DFT results

Hf2Pd (space group I4/mmm, no. 139), -1% (001) biaxial strain by DFT (PBE) → cell volume per atom 19 Å³/atom; vs expt.: unstrained Hf2Pd (I4/mmm): volume = 19.48 Å³/atom (diffraction)
PbTa2O6 (space group P4/mmm, no. 123) by r2SCAN meta-GGA → cell volume per atom 14 Å³/atom
CaMgZr2N4 (space group I-4m2, no. 119) by r2SCAN meta-GGA → cell volume per atom 12 Å³/atom
HfSiC2 (space group P3m1, no. 156), [1-100] axis strained uniaxially by -0.8% by SevenNet-0 (machine-learned potential) → cell volume per atom 13 Å³/atom
antifluorite Na2O by DFT-LDA → cell volume per atom 13 Å³/atom; vs expt.: volume = 14.25 Å³/atom (diffraction)
MgZnO2 (space group Pmn2_1, no. 31) by MACE-MPA-0 (machine-learned potential) → cell volume per atom 12 Å³/atom
Cr2Se2IBr (space group Pmmm, no. 47) by r²SCAN+rVV10 → cell volume per atom 25 Å³/atom
SrGa2O4 (space group P6322) by HSE06 hybrid DFT → cell volume per atom 15 Å³/atom; vs expt.: SrGa2O4 (P21/c): volume = 14.42 Å³/atom (diffraction)
LuPaO4 (space group I4_1/amd, no. 141), spin polarisation off by r2SCAN meta-GGA → cell volume per atom 13 Å³/atom
Sr5Au4Te3 (space group P-3m1, no. 164) by r²SCAN+rVV10 → cell volume per atom 31 Å³/atom
Zn3Ga (space group P6_3/mmc, no. 194) by DFT (PBEsol) → cell volume per atom 15 Å³/atom
GeAsH (space group P3m1, no. 156) by DFT (PBEsol) → cell volume per atom 20 Å³/atom